Simulation summary

Ca₈Fe₃N₈ [C2/m, no. 12] by r²SCAN => elastic constant (C44) 49.7 GPa, elastic constant (C55) 44.7 GPa, elastic constant (C66) 46.0 GPa, elastic constant (C15) 7.3 GPa, elastic constant (C25) -2.5 GPa, elastic constant (C35) 1.7 GPa
(001) CsCuBr₃ surface [C222₁, no. 20], Br termination above Cu, from the bulk band edges by HSE => surface electron affinity 5.92 eV
(112̄0) Y₃ZnIn₂ surface [P3̄m1, no. 164] by r²SCAN => surface energy 1.01 J/m²
Y₄Ni₃Zn [Pmm2, no. 25] by r2SCAN with the coupling to phonons => Sommerfeld coefficient γ in r2SCAN, with any correction for spin-orbit coupling 19.11 mJ/(mol K²)
Sc₆MoO₁₂ [R3̄, no. 148], H interstitial defect (Hᵢ), optimal growth conditions for forming the defect by r2SCAN with HSE06 band edges (remark: further charges may be stable) => formation energy with Fermi level in mid gap -0.20 eV
Si₀.₉₂La₀.₀₈O₀.₅₂N₀.₉₆ glass by r2SCAN+rVV10 (remark: a learned potential made the glass) => mean Born charge (La) 3.99 e, mean Born charge (N) -2.37 e, mean Born charge (O) -2.00 e, mean Born charge (Si) 3.26 e
infinite-layer CaCuO₂, biaxially strained by +3% in the (100) plane, cell otherwise fixed by HSE => lowest optical phonon at the zone centre (negative if imaginary) 115.8 cm⁻¹
Mg₆Rh₂Pt [P3̄m1, no. 164], (0001) in-plane biaxial strain of +2% by PET-OMAD-S (machine-learned potential) => energy relative to the unstrained cell 7.723 meV/atom, mean in-plane stress, positive in tension 3.609 GPa
CoAl on Si(110) by r2SCAN with HSE06 band edges (remark: this method failed its lab check) => electron barrier 0.68 eV, hole barrier 0.44 eV
Ba₂In₃Sn [Cm, no. 8] by r²SCAN => plasma frequency 2.29 eV, rms Fermi velocity 4.23 ×10⁵ m/s, resistivity times mean free path 41.3 ×10⁻¹⁶ Ω m², lowest plasma frequency 1.85 eV, highest plasma frequency 2.59 eV, resistivity times mean free path along best axis 33.3 ×10⁻¹⁶ Ω m²
(001) InHBr surface [C2/m, no. 12], 4.5 Å slab by GGA-PBEsol => distance between the film's outermost nuclei 2.659 Å, shortest distance between two atoms 0.762 Å
EuCu [P6₃/mmc, no. 194] by optPBE-vdW => formation energy -0.18 eV per atom
(100) Ga₅P₃As₂ surface [Imm2, no. 44], 7.8 Å slab by BLYP (remark: doubtful: it includes the strain energy of another functional's geometry) => surface energy 0.50 J/m²
Mg2AgIn [Pmm2] by r²SCAN => wavelength (dip in reflectance) 440 nm, reflectance (dip in reflectance) 76 %
argutite (GeO₂), (110) in-plane biaxial strain of -2.25% by GGA-PBEsol => static dielectric constant 13.5; vs expt.: unstrained GeO2 (P42/mnm): static permittivity 14.5 (single crystal, in the basal plane, infrared reflectance)
K₃AuS₂ [R3̄c, no. 167] by r2SCAN+rVV10 => nearest neighbours (Au–S) 2.31 Å, nearest neighbours (K–S) 3.19 Å